First-principles data

crystal & symmetry & system & theory & remark & resistivity ρ at 300 K [micro-ohm cm] & lab value \\
\hline
PtCdIn & I4/mmm & - & PBEsol & - & 8.8 & - \\
Hf2Si & I4/mcm & on the lattice of Hf2Ge & PBEsol & - & 25.8 & - \\
L12 Ni3Ge & - & at 8 gigapascals & r2SCAN & doubtful & 34.0 & - \\
trigonal TcRh3 & P-3m1 & - & PBEsol & - & 10.1 & - \\
3R-CaSi2 & R-3m & at 2 GPa & PBEsol & - & 33.2 & CaSi2 (3-layer polytype, R-3m) at ambient pressure: resistivity 33.2 μΩ cm (polycrystal, 273 K) \\
L12 ScAl3 & Pm-3m & - & PBEsol & - & 6.4 & - \\
tetragonal IrCuAl2 & P4/mmm & fixed NiCuAl2 cell & PBEsol & - & 7.9 & - \\
trigonal SrAcPt2Sb2 & P-3m1 & - & r2SCAN & - & 24.8 & - \\
tetragonal TaZrC2 & P-4m2 & - & PBEsol & - & 17.5 & - \\
CsCl-type YZn & - & - & r2SCAN & - & 40.1 & resistivity 30 μΩ cm (β' (ordered beta-brass type), single crystal, 298 K, approximate value) \\
hexagonal Ni3Pd3Si2P & P-62m & - & PBEsol & - & 11.8 & - \\
alpha-ditantalum carbide & P-3m1 & - & PBEsol & - & 14.8 & resistivity 49 μΩ cm (293 K) \\
CrB-type VB & Cmcm & - & PBEsol & - & 9.1 & resistivity 35 μΩ cm (approximate) \\
tetragonal Pt2Si (diplatinum silicide) & I4/mmm & [100] axis strained uniaxially by +2.25% & r2SCAN & - & 4.4 & Pt2Si (I4/mmm): resistivity 35.2 μΩ cm (film, 295 K, four-point probe) \\
rock-salt tantalum(IV) carbide & - & (001) biaxial strain, ε_∥ = +1.6%, ε_⊥ = 0 & r2SCAN & - & 26.1 & unstrained TaC (Fm-3m): resistivity 25 μΩ cm (298 K) \\
Mo & Im-3m & +3% shear strain between [110] and [001] & r2SCAN & - & 5.4 & unstrained Mo (Im-3m): resistivity 5.3 μΩ cm (295 K, bulk pure metal) \\
trigonal AuCuSn2 & P-3m1 & - & PBEsol & - & 7.7 & - \\
trigonal Nb2WCN2 & P3m1 & - & PBEsol & doubtful & 37.5 & - \\
trigonal NiCuAl & P3m1 & - & r2SCAN & - & 7.8 & - \\
cubic Li2PdSn & F-43m & - & r2SCAN & - & 8.3 & - \\
cubic Y3AlBr3 & Pm-3m & - & r2SCAN & - & 29.3 & - \\
trigonal TaVC & P3m1 & - & r2SCAN & - & 23.3 & - \\
bcc vanadium metal & - & at 8 gigapascals & PBEsol & doubtful & 20.9 & V (Im-3m) at ambient pressure: resistivity 19 μΩ cm (273 K) \\
hexagonal Sc2In & P63/mmc & - & PBEsol & - & 65.8 & - \\